First-principles data

Formula & Symmetry & Case & observed & Functional & Remark & Result \\
\hline
Fe3GeO6 & Cc & - & - & r2SCAN+U & - & density 5.14 g/cm³; energy above competing phases 48 meV/atom \\
bismuth(III) bromide & Pnma & - & - & r2SCAN+rVV10 & - & magnetic moment 0.00 μB per atom \\
InBN$_2$ & P-4m2 & - & - & SCAN & - & volume 10.0 Å³ per atom \\
CaZn2As2 & P-3m1 & at 4 GPa & - & DFT (PBEsol) & - & lowest optical phonon at the zone centre (negative if imaginary) 70.98 cm⁻¹; mean lattice thermal conductivity at 300 K 6.018 W/(m K); lattice thermal conductivity across the c axis at 300 K 7.138 W/(m K); lattice thermal conductivity along the c axis at 300 K 3.777 W/(m K); mean lattice thermal conductivity at 300 K with a single isotope of each element 6.088 W/(m K) \\
rutile zinc(II) fluoride & P4$_2$/mnm & - & highest zone-centre phonon 522 cm⁻¹ (polarized Raman scattering at room temperature) & DFT (PBEsol) & without LO-TO splitting & highest zone-center phonon 509 cm⁻¹ \\
RbCsH$_2$ & P4/mmm & start: HSE06 & - & GW (G0W0@HSE06) & - & theoretical band gap 4.79 eV \\
CsNaThF6 & Cc & - & - & r2SCAN meta-GGA & - & formation energy -3.79 eV per atom \\
RbBrF$_2$ & R-3m & - & - & r2SCAN+rVV10 & - & density 4.22 g/cm³; cohesive energy 2.92 eV/atom \\
Au$_2$InSb & P-6m2 & - & - & r2SCAN meta-GGA & - & formation energy -0.17 eV per atom \\
layered lithium cobalt dioxide & R-3m & - & - & DFT (PBEsol) & - & theoretical band gap 0.97 eV \\
InScN$_2$ & P4/mmm & +3.6% shear strain between [001] and [110] & - & PBE0 & - & theoretical band gap 2.37 eV \\
kotulskite (palladium monotelluride) & P6$_3$/mmc & - & volume 21.17 Å³/atom (diffraction) & PET-OMat-S (machine-learned potential) & - & volume 22.0 Å³ per atom \\